Calculated properties

Formula, Space group, Case, Theory, Remark, Result, experiment
ordered In0.75Al0.25Sb, P-43m, -, r2SCAN, -, Fröhlich effective mass for holes 0.37 m₀; Fröhlich effective mass for electrons 0.039 m₀, -
Zn2NiTa2O8, C2/c, -, r2SCAN+U, -, ΔE_hull 9 meV per atom; mass density 7.83 g/cm3; heat of formation with spin-orbit effects included -2.450 eV atom⁻¹, -
B1 Cl1 O7 Tm4, P21/c, O_Cl, r2SCAN with HSE06 band edges, -, "0–0 transition energy for electron capture starting from charge state 0 4.77 eV; Franck–Condon relaxation energy on electron trapping by the 0 charge state 1.69 eV; avg. phonon energy (e⁻ capture at q = 0) 50 meV; Huang–Rhys factor (lower bound) for electron capture in the 0 charge state 34.0; classical electron capture barrier ΔE_b (initial charge 0) 1.40 eV; free-to-bound emission peak (radiative electron capture, initial q = 0) 3.08 eV", -
B2 Co1 Fe1, Amm2, +2% equibiaxial strain in (100), PET-OMat-S (machine-learned potential), -, volume per atom 8.0 Å³ per atom, -
yellow-phase RbSnI3, -, -, r2SCAN+rVV10, -, electron effective mass along the b axis 0.23 m₀; m_e* along a 1.1 m₀; electron effective mass along [001] 20 m₀, -
Fe2 Pd1 Pt1, Cmmm, -, PBEsol, -, lowest zone-center optical phonon frequency (negative if imaginary) 83.71 cm^-1, -
B6 Ca1, Pm-3m, valence-band holes, r2SCAN with spin–orbit coupling, "The undoped crystal's own electrons and holes change the coefficient by 10 μV/K or more up to 10²⁰ per cm³ at 300 K, up to 10²⁰ at 600 K and up to 10²⁰ at 900 K, and the second set's often at heavier doping and lower temperature too. Those values hang on the overlap, and on giving electrons and holes the same relaxation time. r2SCAN can close a real gap. HSE06 gives these bands a gap of 0.37 eV", maximum power factor divided by relaxation time at room temperature 11 ×10¹⁰ W/(m K² s); maximum power factor divided by relaxation time at 600 K 36 ×10¹⁰ W/(m K² s); maximum power factor divided by relaxation time at 900 K 64 ×10¹⁰ W/(m K² s), -
In5 S12 Tb3, P21/m, -, r2SCAN, -, effective mass of electrons 0.85 m₀, -
Ca1 La1 Te2, P4/mmm, -, WC, -, density of states N(E) averaged over approximately E_F ± 0.4 eV 0.417 states/eV per atom, -
RuCoCu, -, "(10-10) film, about 9 Å thick", HISS, -, computed energy band gap 0.00 eV, -
Mn1 Re1 Si2 Sr2, P-4m2, -, PBEsol, -, volume per atom 23.3 Å³ per atom, -
Ag3 Al3 Zn1, R3m, -, r2SCAN, -, silver 4d occupation number per atom 9.7; occupied Ag 4d band center relative to the Fermi level -5.94 eV; zinc 3d occupation number per atom 9.9; occupied Zn 3d band center relative to the Fermi level -8.03 eV; aluminum 3p occupation number per atom 2.6; occupied Al 3p band center relative to the Fermi level -3.93 eV, -
Gd2 Ni2 O5, P4/mmm, -, r2SCAN+U, -, magnetic moment 0.00 μB per atom, -
Ca1 F6 Pb1, R-3, -, HSE06+BSE, -, electron–hole binding energy of the lowest direct excitonic state 1.681 eV; lowest bright exciton energy 3.244 eV; BSE refractive index at 589 nm 1.771, -
ordered Mg0.75Cd0.25Te, P-43m, v_Mg, HSE06, further charges may be stable, (0/+2) level relative to the valence band maximum 0.63 eV; (0/+2) level's depth below the conduction band minimum 2.12 eV; (-2/0) level relative to the valence band maximum 1.06 eV; (-2/0) level's depth below the conduction band minimum 1.70 eV, -
CaIn2Sb, P4/mmm, -, r2SCAN+rVV10, -, magnitude of C_Q(In) 147 MHz; highest zero-field quadrupole resonance frequency of the In nuclei 24.5 MHz; V_zz at the Sb nucleus 25.4 ×10²¹ V/m²; Sb quadrupolar asymmetry parameter η_Q 0.00; magnitude of C_Q(Sb) 334 MHz; highest zero-field quadrupole resonance frequency of the Sb nuclei 100 MHz, -
Ac1 Li1 N4 Pu2, Cmcm, -, r2SCAN, -, formation enthalpy -1.37 eV atom⁻¹, -
Be3N2, P63/mmc, -, r2SCAN, -, volume per atom 6.8 Å³ per atom, Be3N2 (Ia-3): volume 6.75 Å³/atom (diffraction)
Ba2 Ge1 Ir1 Pt1, P4/nmm, -, TM, -, density of states N(E) averaged over approximately E_F ± 0.4 eV 0.431 states/eV per atom, -
amorphous Si68Al32 oxynitride with 49% N, -, -, r2SCAN+rVV10, a learned potential made the glass, ρ 2.906 g/cm3; Young's modulus (Y) 163.990 GPa; mean coordination of the cations 4.088; average bond distance 1.746 angstrom; formation energy -2.020 eV atom⁻¹, -
Bi2NiHfO6, P21/c, -, HSE06, -, maximum magnitude of the atomic-sphere moment μ(Ni) 1.73 μ_B, -
Ba3 In2 O11 Zn5, F-43m, -, r2SCAN, without LO-TO splitting, highest phonon wavenumber at q = 0 (without LO–TO splitting) 614 cm^-1, -
Ag1 In1 Te4 Zn2, I-42m, v_Ag, DD-RSH-CAM, -, acceptor ionization energy (-1/0) 0.05 eV; (-1/0) level's depth below the conduction band minimum 1.84 eV, -
In2 O8 Pa1 V1, Cmmm, -, HSE06, -, computed energy band gap 2.82 eV, -